DFT results

hybrid DFT (HSE06) predicts that Cr1 O6 Yb2 in C2/c, #15 has a calculated lowest direct bandgap of 2.98 eV. GW (G0W0@HSE06) gives full-Heusler Ru2TiSi a calculated lowest direct bandgap of 1.05 eV, a Z(VBM) of 0.79, a renormalisation factor Z at the conduction-band minimum of 0.76 and a calculated minimum vertical band gap in the presence of SOC of 1.02 eV. r2SCAN+rVV10 predicts that Al2 S1 Se2 in Imm2, #44 has a calculated lowest direct bandgap of 2.61 eV. hybrid DFT (HSE06) gives Hg1 Se3 Zn2 in Cc, #9 a calculated lowest direct bandgap of 1.43 eV and a calculated band gap with SOC of 1.30 eV. hybrid DFT (HSE06) predicts that RaSrMgP2 in Cmc21 has a calculated lowest direct bandgap of 1.78 eV, a calculated band gap with SOC of 1.58 eV and a calculated minimum vertical band gap in the presence of SOC of 1.78 eV. hybrid DFT (HSE06) predicts that Li3 Np1 Te6 Y2 in C2/m, #12 has a calculated lowest direct bandgap of 1.75 eV. hybrid DFT (HSE06) predicts that Cd2 Cs2 Pb1 S4 in C2/m, #12 has a calculated lowest direct bandgap of 2.93 eV, a calculated band gap with SOC of 2.38 eV and a calculated minimum vertical band gap in the presence of SOC of 2.64 eV. hybrid DFT (HSE06) gives ZrO2 in P42/nmc a calculated lowest direct bandgap of 5.80 eV and a calculated band gap with SOC of 5.71 eV. When it is measured, the band gap is 5.8 eV (tetragonal). When ZrO2 (tetragonal, P42/nmc) is measured, the smallest direct gap is 5.87 eV (film, nanostructure, 5 nm layers in Al2O3 nanolaminate, Al2O3 absorption subtracted, optical transmission and reflection). hybrid DFT (HSE06) gives Hf(CN2)2 in Pbcn a calculated lowest direct bandgap of 4.14 eV. hybrid DFT (HSE06) gives ThTi2O6 (thorium titanate) in C2/c, #15 (no spin) a calculated lowest direct bandgap of 5.12 eV and a mass density of 6.48 g cm⁻³. As measured, ThTi2O6 (α, C2/c) has a density of 6.462 g/cm³ (synthetic, flux method, X-ray diffraction). hybrid DFT (HSE06) gives Cs2 S6 Sb2 Sn1 in P-3, #147 a calculated lowest direct bandgap of 2.14 eV, a calculated band gap with SOC of 1.99 eV and a calculated minimum vertical band gap in the presence of SOC of 2.14 eV. hybrid DFT (HSE06) gives Cd1 Li1 Na1 Te2 in P3m1, #156 a calculated lowest direct bandgap of 1.86 eV, a calculated band gap with SOC of 1.57 eV and a calculated minimum vertical band gap in the presence of SOC of 1.57 eV. hybrid DFT (HSE06) gives In1 Mo1 Nb1 Te4 in Pbcm, #57 a calculated lowest direct bandgap of 0.51 eV, a mass density of 6.61 g cm⁻³ and a formation energy with respect to competing phases of 76 meV/atom. hybrid DFT (HSE06) gives Na3LaY2Te6 in C2/m a calculated lowest direct bandgap of 2.43 eV, a calculated band gap with SOC of 1.61 eV and a calculated minimum vertical band gap in the presence of SOC of 2.30 eV. hybrid DFT (HSE06) gives Co1 O8 V3 in P1, #1 a calculated lowest direct bandgap of 2.25 eV. GW (G0W0@r2SCAN) gives S1 Se1 Si1 in P21/c, #14 a calculated lowest direct bandgap of 4.50 eV, a Z(VBM) of 0.78, a renormalisation factor Z at the conduction-band minimum of 0.81, a calculated band gap with SOC of 4.45 eV and a calculated minimum vertical band gap in the presence of SOC of 4.50 eV. HSE06+D3 predicts that tetragonal CsAuCl3 perovskite in I4/mmm has a calculated lowest direct bandgap of 1.43 eV. HSE06+D3 gives cubic boron monoarsenide in F-43m, #216 a calculated lowest direct bandgap of 4.15 eV, a calculated band gap with SOC of 1.72 eV, a mass density of 5.40 g cm⁻³ and a formation energy with respect to competing phases of -17 meV/atom. When BAs (F-43m) is measured, the smallest direct gap is 4.12 eV (zinc blende, 300 K, spectroscopic ellipsometry), the band gap is 1.82 eV (zincblende) and the density is 5.22 g/cm³. hybrid DFT (HSE06) gives C8H12MnN10O2 in Cc a calculated lowest direct bandgap of 4.46 eV. hybrid DFT (HSE06) gives H2 In1 Rb1 in Cmcm, #63 a calculated lowest direct bandgap of 1.52 eV and a calculated band gap with SOC of 1.49 eV. hybrid DFT (HSE06) predicts that wurtzite zinc monoselenide in P63mc, #186 has a calculated lowest direct bandgap of 2.52 eV and a calculated band gap with SOC of 2.38 eV. Experiment gives ZnSe (P63mc) a band gap of 2.8 eV (wurtzite) and a band gap of 2.83 eV (wurtzite, 300 K, direct). GW (G0W0@r2SCAN) gives Be2SnGeP4 in I-4 a calculated lowest direct bandgap of 2.00 eV, a Z(VBM) of 0.78, a renormalisation factor Z at the conduction-band minimum of 0.79, a calculated band gap with SOC of 1.78 eV and a calculated minimum vertical band gap in the presence of SOC of 1.97 eV. hybrid DFT (HSE06) predicts that Co2 Na7 O6 in Cc, #9 has a calculated lowest direct bandgap of 2.49 eV. hybrid DFT (HSE06) gives Zn3(BO3)(PO4) (zinc borate phosphate) in P-6, #174 a calculated lowest direct bandgap of 5.29 eV and a calculated band gap with SOC of 5.18 eV.